crystal & space group & case & lab value & method & remark & result \\
\hline
Fe7Al2 & P-3m1 & - & - & PBEsol & - & a-axis resistivity at 300 K 29 uOhm cm; ρ$_{c}$(300 K) 21 uOhm cm \\
ordered CdGeAs$_{0.5}$P$_{1.5}$ & No. 5 & - & - & HSE06+SOC & - & intrinsic Seebeck coefficient at 900 K with DOS scattering -744 μV K⁻¹ \\
Ag$_{3}$CsSe$_{2}$ & No. 12 & electrons in the conduction band & - & HSE06+SOC & - & thermopower S with 1e+18 carriers/cm³ at 300 K -300 μV K⁻¹; thermopower S with 1e+19 carriers/cm³ at 300 K -129 μV K⁻¹; thermopower S with 1e+20 carriers/cm³ at 300 K -36 μV K⁻¹ \\
ordered SnSi$_{1.5}$Ge$_{0.5}$C$_{2}$ & No. 119 & - & - & MACE-MPA-0 (machine-learned potential) & - & minimum optical phonon frequency ω$_{min}$ at the Γ point (imaginary modes negative) 74.08 cm⁻¹ \\
Bi12O16F5 & P-1 & - & - & r2SCAN & - & energy above hull (E$_{hull}$) 44 meV atom⁻¹; atomization energy per atom 3.87 eV per atom; theoretical density 9.05 g cm⁻³; formation energy with SOC -1.355 eV per atom \\
Ti5AlSb2 & I4/mcm & - & - & r2SCAN & - & rigidity modulus 72.1 GPa; Young's modulus 181 GPa; negative ratio of transverse to axial strain 0.26; theoretical density 5.95 g cm⁻³; B 124 GPa; A$_{U}$ 0.16 \\
GdTi6Sn4 & R-3m & - & - & r2SCAN & - & mean atomic volume 20 A^3/atom \\
Mg3AgAu5 & P63/mcm & - & - & r2SCAN & - & EFG V$_{zz}$ (Mg) 0.89 ×10²¹ V/m²; Mg quadrupolar asymmetry parameter η$_{Q}$ 0.14; modulus of the magnesium nuclear quadrupole coupling e²Qq/h 4.29 MHz; highest nuclear quadrupole resonance frequency of magnesium 1.28 MHz; EFG V$_{zz}$ (Ag) -3.74 ×10²¹ V/m²; Ag quadrupolar asymmetry parameter η$_{Q}$ 0.00 \\
TiCrSe$_{4}$ & No. 10 & - & - & r2SCAN+rVV10 & - & formation enthalpy -1.0 eV per atom \\
Y6SbS6 & R-3 & (12-32) surface & - & r2SCAN & - & WF 2.8 eV \\
ordered CdTe$_{0.25}$Se$_{0.5}$S$_{0.25}$ & No. 121 & - & - & r2SCAN and r2SCAN+rVV10 & signs depend on the cell's orientation & ionic Pockels coefficient r41 0.85 pm/V; ionic Pockels coefficient r63 0.81 pm/V \\
CuMoTi$_{6}$ & No. 65 & - & - & MACE-MPA-0 (machine-learned potential) & - & energy relative to the I4/mmm ordering 8.610 meV atom⁻¹ \\
LiMgAlF6 & P321 & at 600 K & - & r2SCAN & - & phonon frequency below which 50% of the heat is carried for a grain size of 100 nm 85 cm⁻¹; phonon frequency below which 90% of the heat is carried for a grain size of 100 nm 236 cm⁻¹ \\
GaFe$_{5}$Ta$_{2}$B$_{2}$ & No. 127 & - & - & r2SCAN & - & site-projected magnetic moment of Ta -0.04 Bohr magnetons \\
Ga$_{5}$Ag$_{7}$ & No. 12 & - & - & r2SCAN & - & absorption cross section per unit volume of a small sphere in water from 400 to 700 nm 11 μm²/μm³; absorption cross section per unit volume of a small sphere in water from 700 to 1350 nm 2.3 μm²/μm³ \\
AuZrCl$_{6}$ & No. 2 & - & - & HSE06+D3(BJ) & - & minimum optical phonon frequency ω$_{min}$ at the Γ point (imaginary modes negative) 56.38 cm⁻¹ \\
ordered Al$_{0.5}$Ga$_{0.5}$Pd & No. 63 & - & - & r2SCAN & - & theoretical density 8.968 g cm⁻³; average nearest-neighbor distance ⟨d$_{NN}$⟩ 2.630 Å; length of lattice vector a 6.108 Å; lattice constant b 8.655 Å; unit cell dimension c 4.337 Å; average nearest-neighbor distance at the 14-coordinate Al site 2.821 Å \\
RhGeTe & No. 61 & I$_\text{Te}$ defect & - & HSE06 & further charges may be stable & E(0/+1) - E$_{VBM}$ 0.66 eV; E$_{CBM}$ - E(0/+1) 0.00 eV \\
Zr2NbGe6 & C222 & - & - & r2SCAN & - & ε$_{2}$^inter(3 eV) 20; ε$_{2}$^inter(5 eV) 15 \\
MnSrPoO$_{6}$ & No. 149 & - & - & r2SCAN shifted to the HSE06 gap & - & index of refraction at 589 nm for light polarized perpendicular to the c-axis 2.31; refractive index n$_{c}$ at 589 nm 2.05 \\
SnLi$_{2}$N$_{2}$ & No. 164 & - & - & LDA & - & calculated minimum direct band gap 2.560 eV \\
Rb4Au6S5 & P-62c & - & volume = 28.63 Å³/atom (diffraction) & r2SCAN+rVV10 & - & mean atomic volume 28 A^3/atom \\
GaIr$_{2}$Ni$_{8}$ & No. 12 & - & - & r2SCAN & - & plasma frequency 3.19 eV; root-mean-square Fermi velocity 2.10 ×10⁵ m/s; product of resistivity and mean free path 12.7 ×10⁻¹⁶ Ω m²; smallest principal plasma frequency 2.87 eV; ω$_{p}$,max 3.47 eV; resistivity–mean free path product along the best axis 10.5 ×10⁻¹⁶ Ω m² \\
B2 HfCo & Pm-3m & - & - & r2SCAN+SOC & - & Hf orbital moment for magnetization along the a axis -0.012 Bohr magnetons; Co orbital moment for magnetization along the a axis 0.067 Bohr magnetons \\